Calculated properties

Crystal  Space group  experiment  Theory  Result
IrRhScY  F-43m  -  r2SCAN  modulus of elasticity in shear 45.8 GPa; elastic modulus (E) 124 GPa; Poisson's coefficient ν 0.36; mass per unit volume 9.76 g/cm3; incompressibility K 144 GPa; A^U 0.13
CuRhSr  Imma  -  r2SCAN  modulus of elasticity in shear 33.5 GPa; elastic modulus (E) 89.4 GPa; Poisson's coefficient ν 0.33; mass per unit volume 7.60 g/cm3; incompressibility K 89.4 GPa; A^U 0.36
NiFeLaSi2  I-4m2  -  r2SCAN  modulus of elasticity in shear 68.5 GPa; elastic modulus (E) 170 GPa; Poisson's coefficient ν 0.24; mass per unit volume 6.17 g/cm3; incompressibility K 110 GPa; A^U 0.37
CrB-type PtHf  -  -  r2SCAN  modulus of elasticity in shear 62.6 GPa; elastic modulus (E) 169 GPa
C14H18O10S2  P-1  -  r2SCAN+rVV10  modulus of elasticity in shear 7.7 GPa; elastic modulus (E) 19.4 GPa; Poisson's coefficient ν 0.26; mass per unit volume 1.58 g/cm3; incompressibility K 11.8 GPa; A^U 2.2
ordered Ba0.6Ca0.4  Cmcm  -  r2SCAN  modulus of elasticity in shear 7.2 GPa; elastic modulus (E) 17.7 GPa; Poisson's coefficient ν 0.23; mass per unit volume 2.90 g/cm3; incompressibility K 10.7 GPa; A^U 0.27
Al2SrBa2P4  C2/m  -  r2SCAN+rVV10  modulus of elasticity in shear 28.5 GPa; elastic modulus (E) 71.2 GPa; Poisson's coefficient ν 0.25; mass per unit volume 3.84 g/cm3; incompressibility K 45.8 GPa; A^U 0.62
C12H8CaN2O6  P21/c  -  r2SCAN+rVV10  modulus of elasticity in shear 9.2 GPa; elastic modulus (E) 24.8 GPa; Poisson's coefficient ν 0.34; mass per unit volume 1.86 g/cm3; incompressibility K 22.4 GPa; A^U 4.5
Ag3Sc2Y  P4/mmm  -  r2SCAN  modulus of elasticity in shear 31.2 GPa; elastic modulus (E) 83.3 GPa; Poisson's coefficient ν 0.33; mass per unit volume 6.58 g/cm3; incompressibility K 83.0 GPa; A^U 0.48
CaGd2BeO5  Pna21  -  r2SCAN  modulus of elasticity in shear 83 GPa; elastic modulus (E) 213 GPa
Ca3Ga3TaSi2O14  P321  -  r2SCAN+rVV10  modulus of elasticity in shear 43 GPa; elastic modulus (E) 116 GPa
Zn2CoSc3  P4/mmm  -  r2SCAN  modulus of elasticity in shear 52.0 GPa; elastic modulus (E) 130 GPa; Poisson's coefficient ν 0.25; mass per unit volume 5.12 g/cm3; incompressibility K 86.8 GPa; A^U 0.77
alpha-PtNa2O3  -  -  r2SCAN  modulus of elasticity in shear 61 GPa; elastic modulus (E) 154 GPa
SnTe  Cmcm  SnTe (Fm-3m): shear modulus = 20.8 GPa (isotropic average of measured elastic constants), Young's modulus = 51.2 GPa (ultrasonic pulse echo), Poisson's ratio = 0.267 (isotropic average of measured elastic constants), density = 6.15 g/cm³ (solid at the melting point); SnTe (cubic, Fm-3m): bulk modulus = 45.7 GPa (single crystal, 80 K, from single-crystal elastic constants)  r2SCAN+rVV10  modulus of elasticity in shear 19.0 GPa; elastic modulus (E) 47.2 GPa; Poisson's coefficient ν 0.24; mass per unit volume 6.46 g/cm3; incompressibility K 27.9 GPa; A^U 5.8
Na5ReO6  C2/m  -  r2SCAN  modulus of elasticity in shear 45 GPa; elastic modulus (E) 110 GPa
Ga2Co3Mn  Cmmm  -  r2SCAN  modulus of elasticity in shear 91.0 GPa; elastic modulus (E) 231 GPa; Poisson's coefficient ν 0.27; mass per unit volume 8.73 g/cm3; incompressibility K 169 GPa; A^U 1.0